## matlockite-type BaFCl (space group P4/nmm)
PET-OMAD-S (machine-learned potential) results
entropy at 298.15 K: 108.96 J/(mol K)

## hexagonal HfB₂, P = 5 GPa
DFT-PBEsol results
entropy at 298.15 K: 40.62 J/(mol K)
measured: HfB2 (P6/mmm) at ambient pressure: standard entropy = 10.2 cal/(mol K) (298 K)

## 2H-Ge, P = 3 GPa
PET-OMAD-S (machine-learned potential) results
entropy at 298.15 K: 32.51 J/(mol K)
measured: Ge (diamond cubic, Fd-3m) at ambient pressure: standard entropy = 7.432 cal/(mol K) (298.15 K)

## tetragonal Ga₂AsN (space group P-4m2, no. 115)
DFT-PBEsol results
entropy at 298.15 K: 105.64 J/(mol K)

## tetragonal ZrTaC₂ (space group P4/mmm, no. 123)
PET-OMAD-S (machine-learned potential) results
entropy at 298.15 K: 74.16 J/(mol K)

## anatase-type SnO₂ (space group I4₁/amd, no. 141)
PET-OMAD-S (machine-learned potential) results
entropy at 298.15 K: 59.25 J/(mol K)
measured: SnO2 (P42/mnm): standard entropy = 49 J/(mol K) (298 K)

## hexagonal LiIr (space group P-6m2, no. 187)
PET-OMAD-S (machine-learned potential) results
entropy at 298.15 K: 55.76 J/(mol K)

## CdZnSe2 (space group P3m1)
PET-OMAD-S (machine-learned potential) results
entropy at 298.15 K: 160.96 J/(mol K)

## rutile GeO₂ (space group P4₂/mnm, no. 136), P = 8 GPa
DFT-PBEsol results
entropy at 298.15 K: 41.07 J/(mol K)
measured: GeO2 (tetragonal, P42/mnm) at ambient pressure: standard entropy = 9.5 cal/(mol K) (298 K)

## trigonal Ti₂TaC₂N (space group P-3m1, no. 164)
DFT-PBEsol results
entropy at 298.15 K: 95.10 J/(mol K)

## AlB2-type VB₂ (space group P6/mmm, no. 191), P = 5 GPa
PET-OMAD-S (machine-learned potential) results
entropy at 298.15 K: 30.84 J/(mol K)
measured: VB2 (P6/mmm) at ambient pressure: standard entropy = 30.12 J/(mol K) (298.15 K)

## Lu (space group P63/mmc)
DFT-PBEsol results
entropy at 298.15 K: 50.01 J/(mol K)
measured: standard entropy = 50.96 J/(mol K) (hcp, 298.15 K)

## trigonal ordered GaP₀.₅Sb₀.₅ (space group P3m1, no. 156)
DFT-PBEsol results
entropy at 298.15 K: 66.06 J/(mol K)

## Ga3AlP4 (space group P3m1)
PET-OMAD-S (machine-learned potential) results
entropy at 298.15 K: 208.00 J/(mol K)

## rhombohedral LiBiSe₂ (space group R-3m, no. 166)
DFT-PBEsol results
entropy at 298.15 K: 163.80 J/(mol K)

## delafossite CuAlO2 (space group R-3m)
PET-OMAD-S (machine-learned potential) results
entropy at 298.15 K: 67.28 J/(mol K)
measured: standard entropy = 67 J/(mol K) (298 K)

## hexagonal TaB₂, P = 9 GPa
PET-OMAD-S (machine-learned potential) results
entropy at 298.15 K: 45.51 J/(mol K)
measured: TaB2 (P6/mmm) at ambient pressure: standard entropy = 44.4 J/(mol K) (298 K)

## hexagonal NiCuAl₂ (space group P-6m2, no. 187)
DFT-PBEsol results
entropy at 298.15 K: 111.36 J/(mol K)

## hexagonal La₂O₂S (space group P-3m1, no. 164)
DFT-PBEsol results
entropy at 298.15 K: 131.80 J/(mol K)

## trigonal CaBGeH (space group P3m1, no. 156)
PET-OMAD-S (machine-learned potential) results
entropy at 298.15 K: 67.04 J/(mol K)

## α-alane (AlH₃), P = 6 GPa
DFT-PBEsol results
entropy at 298.15 K: 28.892 J/(mol K)
measured: AlH3 (R-3c) at ambient pressure: standard entropy = 30 J/(mol K) (298.15 K, evaluated compilation)

## hcp Mg (space group P6₃/mmc, no. 194)
DFT-PBEsol results
entropy at 298.15 K: 31.44 J/(mol K)
measured: standard entropy = 7.77 cal/(mol K) (298 K, heat capacity integration)

## hexagonal GaN
DFT-PBEsol results
entropy at 298.15 K: 32.96 J/(mol K)
measured: standard entropy = 36.4 J/(mol K) (at 298 K, by low-temperature heat-capacity calorimetry)

## trigonal ordered In₀.₅Al₀.₅N (space group P3m1, no. 156)
PET-OMAD-S (machine-learned potential) results
entropy at 298.15 K: 34.42 J/(mol K)